First-principles data

crystal  space group  system  functional  remark  result  measured
Ti4Mo3(10-11)  R-3m  11.3 Å slab  PBEsol  -  DOS near EF (about ±0.2 eV) 1.540 states/eV per atom  -
huntite-type lanthanum scandium borate  -  temperature: 300  Boltzmann equation in the hybrid HSE06  -  mean phonon thermal conductivity at 300 K from Boltzmann transport with the HSE06 hybrid functional 3.48 W/mK; LTC in the most thermally resistive direction at 300 K from the phonon Boltzmann equation at the HSE06 level 3.43 W/mK; lattice thermal conductivity anisotropy ratio κ_max/κ_min at 300 K (BTE, HSE06) 1.05; phonon ⟨Γ/ω⟩ at 300 K (HSE06, BTE) 2.07 %; relative weight of the Wigner coherence term in κ_lat at 300 K (BTE with the HSE06 hybrid functional) 16.77 %  LaSc3(BO3)4 (monoclinic, C2/c): thermal conductivity 3.2 W/(m K) (single crystal, 300 K, undoped)
GaCrNbO6  P42nm  -  r²SCAN+U  -  formation energy -2.4 eV atom⁻¹  -
NaCuTe  P63/mmc  -  r²SCAN+rVV10  -  magnetization M 0.0 μ_B/atom  -
trigonal potassium hexafluorogermanate  -  -  r2SCAN  -  average Bader volume per K atom 18.2 Å^3; average Bader volume per Ge atom 5.4 Å^3; average Bader volume per F atom 14.0 Å^3  -
LaAgSnSe3  Cmcm  -  r²SCAN+rVV10  -  average Ag Bader charge 0.11 e; average La Bader charge 1.80 e; average Sn Bader charge 1.01 e; average Se Bader charge -0.97 e  -
Li2CaPuO6  R-3  -  HSE06  -  theoretical direct gap Eg^dir 2.45 eV; bandgap calculated with spin–orbit coupling (SOC) 2.04 eV; theoretical SOC-corrected minimum direct gap 2.09 eV  -
Au6InSb  I4/mmm  -  PBEsol  -  theoretical E_gap 0.0 eV  -
LaNiB3O7  Cmme  -  r²SCAN+U  -  me*[001] 4.0 m_e; a-axis electron effective mass 9.8 m_e; electron effective mass along b 18 m_e  -
Ba2AcSF5  P4/nmm  -  SCAN  -  magnetization M 0.0 μ_B/atom  -
Ca2Pb  Pnma  -  r²SCAN shifted to the HSE06 gap with spin–orbit coupling  -  static index of refraction (electronic only) 4.08; high-frequency dielectric constant ε∞ 16.6; optical constant n at 589 nm 3.84; birefringence in the long-wavelength limit 0.226; birefringence at 589 nm 0.296; direct absorption onset at α = 1 μm⁻¹ 0.85 eV  -
amorphous silicon-carbon (38 at.% Si and 62 at.% C, 2.324 g/cm3)  -  -  r²SCAN+rVV10  a learned potential made the glass; this method failed its lab check; its conductivities tend to be low  kAF (T = 100 K) 0.435 W/mK; kAF (T = 150 K) 0.678 W/mK; kAF (T = 200 K) 0.850 W/mK; kAF (T = 250 K) 0.967 W/mK; kAF (T = 400 K) 1.15 W/mK; kAF (T = 500 K) 1.21 W/mK  -
TlBi2ScO6  R3  -  r2SCAN  -  bismuth 6p occupation number per atom 1.3; centre of gravity of the occupied Bi 6p states with respect to the top of the valence band -3.35 eV; scandium 3d occupation number per atom 1.2; centre of gravity of the occupied Sc 3d states with respect to the top of the valence band -2.59 eV; oxygen 2p occupation number per atom 5.0; centre of gravity of the occupied O 2p states with respect to the top of the valence band -2.26 eV  -
2H-NbS2  P63/mmc  +1% uniaxial strain along [11-20]  r²SCAN+D3(BJ)  -  lowest ω_opt(Γ) (< 0 if imaginary) 33.85 1/cm  -
stack of two NbSe2Cl2 monolayers  -  -  r²SCAN+rVV10  -  kn 44.1 GPa/nm; shear stiffness per unit area 12.7 GPa/nm; interlayer gap between outermost atomic planes 2.216 angstrom  -
TbPO4  I41/amd  -  r²SCAN+rVV10  -  shear modulus (isotropic average) 65.4 GPa; isotropic modulus of elasticity E 173 GPa; effective isotropic Poisson ratio 0.321; elastic tensor component C11 304 GPa; elastic tensor component C12 33.1 GPa; elastic tensor component C13 104 GPa  -
K2Y2PuS6  C2/m  -  r²SCAN+rVV10 shifted to the HSE06 gap  -  theoretical absorption onset relative to the band gap 0.18 eV; direct absorption onset at α = 10 μm⁻¹ 3.49 eV; optical absorption coefficient for vertical transitions at a wavelength of 589 nm 0.00 per μm; ideal solar cell efficiency for a 0.5 μm thick absorber with direct absorption only 15.2 %  -
K2GdF5  Pnma  -  r2SCAN  -  rms displacement u_rms of F along [100] at T = 298 K 0.131 angstrom; rms displacement of F along the b axis at 298 K 0.121 angstrom; u_rms,∥c(F, 298 K) 0.125 angstrom  -
double perovskite Ba2LuRuO6  -  -  PBEsol+DMFT  -  largest paramagnetic-state d-shell local moment at long times 2.348 μB; largest instantaneous d-electron local moment 2.664 μB  -
Cmcm ZrSi(111) on I4/mmm Y2BiO2(103)  -  -  r²SCAN+rVV10  -  work of separation (WoS) 1.43 J/m^2; smallest cross-interface atomic separation 1.80 angstrom; contact potential difference 0.485 eV  -
Fe2Pd9Sn  P4/mmm  -  r2SCAN  -  tin 5p occupation number per atom 2.4; Sn 5p-band center vs. EF (occupied states) -4.32 eV  -
Pt3Os on amorphous HfO2  -  -  r²SCAN with HSE06 band edges  a learned potential made the glass; doubtful  Schottky barrier Φp 2.972 eV  -
Ti2ZnO  Cmcm  -  SevenNet-0 (machine-learned potential)  -  θD^el 438.8 K  -
CaSc2Pd2  P4/mbm  -  HISS  -  theoretical E_gap 0.0 eV  -
La5Ta2O12  C2/m  -  HSE06  -  volume 16 Å³ per atom  -
Zr5AgSb3  P63/mcm  -  Eliashberg theory (on r²SCAN's linear response, with PBEsol's spin-orbit correction)  -  linear specific heat coefficient γel (r2SCAN, incl. any SOC correction) 11.79 mJ/(mol K²); r2SCAN superconducting critical temperature from the anisotropic Eliashberg equations with any spin–orbit coupling (SOC) correction applied 0.0 K; λe-ph 0.29; r2SCAN superconducting transition temperature from isotropic Eliashberg theory including any spin-orbit correction 0.0 K; λ⟨ω²⟩ (r2SCAN, with any SOC correction) 79 meV²; logarithmic average phonon frequency ω_log 14.4 meV  -
GeC  P42/mnm  -  BLYP  -  total (electronic + ionic) dielectric constant 11  -
sulfoapatite Ba10(PO4)6S(01-12)  -  top layer BaO (out of Ba3O), then O, O (out of PO3), half a plane of Ba, PO2 (out of PO3), 2 Ba (out of Ba3O) and Ba, from the bulk band edges  HSE06  -  E_vac − E_CBM 0.3 eV  -
Ti3O4  Fmmm  -  r2SCAN  -  volume 10 Å³ per atom  -
ordered BaSe1.5S0.5  P1  -  r²SCAN+rVV10  -  modulus of rigidity (G) 13.1 GPa; Young's modulus E 35.1 GPa; Poisson ratio 0.34; crystal density 4.69 g/cc; bulk modulus 35.8 GPa; universal anisotropy index (5G_V/GR + KV/KR − 6) 1.1  -
NaBa4Al2B8O18Cl3  P42nm  -  PBEsol ΔSCF, scaled to measurement  -  estimated position of the lowest-energy 4f–5d absorption of trivalent cerium 3.98 eV  -
AuZn3  Pm-3n  neutral Au vacancy, site 2a at 0 0 0, Au-rich  r2SCAN  -  unrelaxed defect formation energy 1.68 eV  -